First-principles data

ZnPdTeO₆ (No. 163) by r²SCAN → electronic permittivity 5.87, ionic permittivity 7.39, refractive index 2.42, birefringence 0.486, reflectance below the gap 0.173, electronic polarisability 14.8 Å³ per formula unit
Mg₂Pt₉Pd (No. 123) by PET-OMat-S (machine-learned potential) → lowest optical phonon at the zone centre (negative if imaginary) 53.14 cm⁻¹
MgCd₂(PO₄)₂ (No. 2) by r²SCAN → hole mass (at 4° from [1−11]) 2.6 m_e, hole mass (at 6° from [1−1−1]) 6.3 m_e, hole mass (at 17° from [110]) 13 m_e
LaWO₄ (No. 65) by HSE06 → density of states within about 0.2 eV of the Fermi level 0.345 states/eV per atom
cubic BTO by BEEF-vdW → volume 13.1 Å³/atom; vs measured: volume 12.89 Å³/atom (diffraction)
(H₅O₂)(BF₄) (No. 14) by r²SCAN+rVV10 → volume 8.7 Å³/atom; vs measured: volume 9.41 Å³/atom (diffraction)
Zr3MnN (Cmcm) by r²SCAN → electrons per atom (filled shells, Zr 4d) 2.9, band centre from the Fermi level (filled shells, Zr 4d) -1.97 eV, electrons per atom (filled shells, Mn 3d) 5.5, band centre from the Fermi level (filled shells, Mn 3d) -2.85 eV, electrons per atom (filled shells, N 2p) 4.1, band centre from the Fermi level (filled shells, N 2p) -4.82 eV
CaS2O7 (P-1) by r²SCAN → energy above hull 0.0 meV/atom, cohesive energy 4.71 eV/atom, density 2.13 g/cm³
Y₅RhAu₄ (101) surface (No. 123), 10.3 Å thick layer by PBEsol (remark: doubtful) → density of states within about 0.2 eV of the Fermi level 0.768 states/eV per atom
CoAuCuBi₃ (No. 164) by r²SCAN → energy of formation 0.17 eV/atom
Rb₂OsBrCl₆ (No. 2) by r²SCAN+rVV10 shifted to the HSE06 gap → refractive index at 589 nm (at 25° from a) 1.48, refractive index at 589 nm (at 45° from b) 1.48, refractive index at 589 nm (at 18° from c) 1.73
Ag₂MgSnSe₄ (No. 82), conduction-band electrons by r²SCAN with spin–orbit coupling (remark: The undoped crystal's own electrons and holes change the coefficient by 10 μV/K or more up to 10¹⁸ per cm³ at 900 K, and the second set's often at heavier doping and lower temperature too. Those values hang on the gap, and on giving electrons and holes the same relaxation time. r2SCAN usually makes a gap too narrow. HSE06 gives these bands a gap of 1.27 eV) → highest power factor over relaxation time (with a coefficient of at least 100 microvolt per K, 900 K) 6.9 ×10¹⁰ W/(m K² s)
CaMo₂O₄ (No. 227), double counting: following, bands: r2scan, kelvin: 600 by r²SCAN+DMFT at 600 K → magnetic ions' share of the states at the poorer edge of the gap by DMFT, taken as 0 if there is no gap or a wide band sets it 85 %
ZnHg₂Te₃ (No. 119) by r²SCAN → volume 33.0 Å³/atom
Sr₃Al₂Ge₄ (No. 12), neutral missing Al atom (V_Al), aluminum-rich environment by r²SCAN → unrelaxed formation energy 2.10 eV, change of net moment 0.0 μB
Ca₃Ni₄Si₄ (110) surface (No. 217), terminated by a half layer of Ca over Si by r²SCAN → surface energy 1.40 J/m2
PtAl₅ (No. 164) by EAM (force field) (remark: doubtful: it relaxed to a cell whose proportions differ from the given one's by over 8%) → bulk modulus 93 GPa
magnesiochromite (magnesium chromite) by r²SCAN+U → vibrational free energy (50 K) 79 meV/atom, vibrational free energy (100 K) 78 meV/atom, vibrational free energy (200 K) 73 meV/atom, vibrational free energy (298 K) 63 meV/atom, vibrational free energy (600 K) -4 meV/atom, vibrational free energy (1000 K) -147 meV/atom
zinc telluride (No. 186), Zn-site Co (Co_Zn), on the 2b lattice site, (x, y, z) = (1/3, 2/3, 0.12) by HSE06 (remark: further charges may be stable) → transition level above valence band (0/-1) 1.55 eV, transition level below conduction band (0/-1) 0.78 eV
Li₉Al₄Sn₅ (101̄1) surface (No. 164), terminated by Sn over Li by r²SCAN → work function 3.98 eV
silicon(110) covered by AuCu by r²SCAN with HSE06 band edges (remark: this method failed its lab check) → electron barrier 0.62 eV, hole barrier 0.50 eV
tetragonal magnesium fluoride by PBE0 (remark: without LO-TO splitting) → top optical phonon 511 cm-1; vs measured: highest zone-centre phonon 511.2 cm⁻¹ (rutile, single crystal, 300 K, Raman spectroscopy)
cubic zirconia(110) with a tetragonal CoPt(100) overlayer by r²SCAN+rVV10 (remark: this method failed a lab check: work of separation) → work of separation 2.26 J/m²
TaPtSi (No. 189) by PBEsol → density of states within about 0.2 eV of the Fermi level 0.585 states/eV per atom, shear modulus (Hill average) 113.6 GPa, Young's modulus (Hill average) 294.7 GPa, elastic constant C11 394.5 GPa, elastic constant C12 179.8 GPa, elastic constant C13 173.4 GPa
TiS2 (R-3m) by r²SCAN+rVV10 → hole mass (in the ab plane) 0.17 m_e, hole mass (along c) 5.9 m_e
KCu2H3S2O10 (C2/m) by r²SCAN → elastic constant (C46) 2.4 GPa
nickel germanate (No. 227), at a pressure of 16 GPa by rigid-ion Morse (force field) → lowest optical phonon at the zone centre (negative if imaginary) 185.6 cm⁻¹
amorphous Fe₆₅Co₁₄Ga₁₁Ta₁₀ by r²SCAN (remark: a learned potential made the glass) → density 9.192 g/cm³, mean coordination 12.625, mean bond length 2.628 Å, formation energy 0.054 eV/atom
ScPtAgAl (No. 216) by HSE06 → lowest optical phonon at the zone centre (negative if imaginary) 70.41 cm⁻¹
Mg3ZnTe4 (I-42m) by HSEsol → computed band gap 2.91 eV
Pd2Pt3Ag (P-3m1) by r²SCAN with spin–orbit coupling → magnetic anisotropy constant -1.72 MJ/m³, magnetic anisotropy energy -0.33 meV per magnetic atom, spin magnetisation 0.19 T
Ca₄SnS₅ (No. 139) by r²SCAN → electron mass (in the ab plane) 0.11 m_e